Crystal & Space group & Case & Theory & Remark & Highest Γ-point phonon frequency [cm^-1] & experiment \\
\hline
CaBiO2Cl & P21/m & - & HSE & without LO-TO splitting & 602 & - \\
sperrylite (platinum diarsenide) & - & - & PET-OMAD-S (machine-learned potential) & without LO-TO splitting & 275 & - \\
CdZnSe$_2$ & R3m, #160 & - & GGA-PBEsol & without LO-TO splitting & 211 & - \\
HfZr$_2$CN$_2$ & P$\bar{3}$m1, #164 & - & GGA-PBEsol & without LO-TO splitting & 596 & - \\
Na5TaO5 & C2/c & - & r²SCAN & without LO-TO splitting & 765 & - \\
NbCo2Al & P4/mmm & - & SevenNet-0 (machine-learned potential) & without LO-TO splitting & 272 & - \\
K$_4$Ge(P$_2$S$_6$)$_2$ & C2/c, #15 & - & r²SCAN+rVV10 & without LO-TO splitting & 683 & - \\
niobium(V) oxynitride & C2/m, #12 & - & r²SCAN & without LO-TO splitting & 931 & - \\
hexagonal diamond elemental silicon & - & - & WC & without LO-TO splitting & 512 & highest zone-centre phonon = 516 cm⁻¹ (4-layer polytype, powder, Raman at room temperature) \\
K$_3$Be$_2$F$_7$ & C2, #5 & - & r²SCAN+rVV10 & without LO-TO splitting & 905 & - \\
Li$_2$CuGe & F$\bar{4}$3m, #216 & - & PET-OMAD-S (machine-learned potential) & without LO-TO splitting & 425 & - \\
K$_2$Nb$_2$Si$_3$O$_{12}$ & P$\bar{6}$, #174 & - & r²SCAN & without LO-TO splitting & 1060 & - \\
MgHfF$_6$ & R$\bar{3}$, #148 & - & r²SCAN & without LO-TO splitting & 658 & - \\
BaGaGeH & P3m1, #156 & - & GGA-PBEsol & without LO-TO splitting & 1161 & - \\
TaSiC$_2$ & P$\bar{4}$m2, #115 & - & PET-OMAD-S (machine-learned potential) & without LO-TO splitting & 780 & - \\
AuIn2 & Fm-3m & - & PET-OMAD-S (machine-learned potential) & without LO-TO splitting & 116 & - \\
scandium oxide bromide & Pmmn, #59 & - & r²SCAN+rVV10 & without LO-TO splitting & 583 & - \\
TaWNbRu & F$\bar{4}$3m, #216 & - & GGA-PBEsol & without LO-TO splitting & 246 & - \\
fluorite cadmium(II) fluoride & - & - & PET-OMat-S (machine-learned potential) & without LO-TO splitting & 285 & highest zone-centre phonon = 315 cm⁻¹ (300 K, Raman scattering) \\
antimonyl iodide & Pnma, #62 & - & r²SCAN+rVV10 & without LO-TO splitting & 582 & - \\
wurtzite MgSe & P63mc & - & GGA-PBEsol & without LO-TO splitting & 289 & - \\
Si$_3$NbN$_4$ & Pm$\bar{3}$m, #221 & - & PET-OMat-S (machine-learned potential) & without LO-TO splitting & 482 & - \\
ThGa2 & I41/amd & +1.6% biaxial strain in the (001) plane & r²SCAN & without LO-TO splitting & 263 & - \\
KYTe$_2$ & R$\bar{3}$m, #166 & - & GGA-PBEsol & without LO-TO splitting & 184 & - \\